formula & space group & case & method & result & experimental value \\
\hline
ZrAgInGa & Pmmm & - & DFT (r2SCAN) & ε$_{2}$ at 0.5 eV excluding the intraband (Drude) term 23; ε$_{2}$ at 0.75 eV excluding the intraband (Drude) term 22; ε$_{2}$ at 1 eV excluding the intraband (Drude) term 21; ε$_{2}$ at 1.25 eV excluding the intraband (Drude) term 18; ε$_{2}$ at 1.5 eV excluding the intraband (Drude) term 18; ε$_{2}$ at 2 eV excluding the intraband (Drude) term 21 & - \\
reidite (ZrSiO$_{4}$) & - & Cd at the Si position, substitution level 1/8 & DFT (r2SCAN) & total spin moment m$_{s}$ of the cell 1.999 μB; largest local spin magnetic moment μ$_{spin}$ 0.222 μB & - \\
Sr$_{2}$NiRhO$_{6}$ & Fm$\bar{3}$m & - & r2SCAN+U & modulus of the nickel nuclear quadrupole coupling e²Qq/h 0.311 MHz; position of the highest-frequency peak in the nickel NQR spectrum 0.156 MHz; principal component of the electric field gradient at the rhodium site 0.76 ×10²¹ V/m²; quadrupole asymmetry parameter for rhodium 0.00; principal component of the electric field gradient at the oxygen site 10.8 ×10²¹ V/m²; quadrupole asymmetry parameter for oxygen 0.00 & - \\
Pt$_{2}$InGe & Pbcm & - & DFT (r2SCAN) & per-atom electron population of the occupied Ge(4s) states 1.5; occupied Ge 4s band center relative to the Fermi level -9.27 eV; per-atom electron population of the occupied Ge(4p) states 2.6; occupied Ge 4p band center relative to the Fermi level -4.45 eV & - \\
Al2Si2O7 & C2/c & interstitial H, in the growth that favours it most & r2SCAN with HSE06 band edges & ΔH$_{f}$ (E$_{F}$ = E$_{VBM}$ + E$_{g}$/2) 1.34 eV & - \\
CrZrSnO$_{6}$ & P4$_{2}$nm & for T = 300 K & r2SCAN+U & grain-interior phonon thermal conductivity parallel to a at 100 nm grain size 6.8 W/(m K); intragrain lattice thermal conductivity along b for a grain size of 100 nm 6.8 W/(m K); intragrain lattice thermal conductivity along c for a grain size of 100 nm 4.8 W/(m K) & - \\
C3H8N2O6Zn & P212121 & - & r2SCAN+rVV10 & electron DOS effective mass 12 mₑ; electron effective density of states (Nc) at 300 K 1e+21 cm⁻³; E$_{CB2}$ − E$_{CB1}$ 0.00 eV; hole mass 4.8 mₑ; density-of-states mass m$_{d}$* for holes 7.8 mₑ; effective valence band density of states (300 K) 5.5e+20 cm⁻³ & - \\
LiMnBr3 & P21/m & - & r2SCAN+U+rVV10 & shortest Li–Br distance 2.49 Å; shortest Mn–Br distance 2.56 Å & - \\
Nb3Ir & Pm-3n & -2.4% biaxial strain in the (111) plane & DFT (PBEsol) & calculated energy band gap 0.00 eV & unstrained Nb3Ir (Pm-3n): band gap = 0 eV (a metal, no gap) \\
Ac$_{2}$FeRhO$_{6}$ & P2$_{1}$/c & - & r2SCAN+U & maximum sphere-projected spin moment 3.91 μB; stabilization energy of the best altermagnetic state over the best competing magnetic state -29 meV per magnetic atom & - \\
ZnMnO$_{2}$ & I$\bar{4}$2d & - & r2SCAN+U & mean atoms-in-molecules (AIM) charge on Zn 1.27 e; mean atoms-in-molecules (AIM) charge on Mn 1.44 e; mean atoms-in-molecules (AIM) charge on O -1.35 e & - \\
2H-MoTe2 & P63/mmc & -1.5% uniaxial strain along [0001] & DD-r2SCANH & calculated energy band gap 1.03 eV & unstrained MoTe2 (2H hexagonal, P63/mmc): band gap = 0.83 eV \\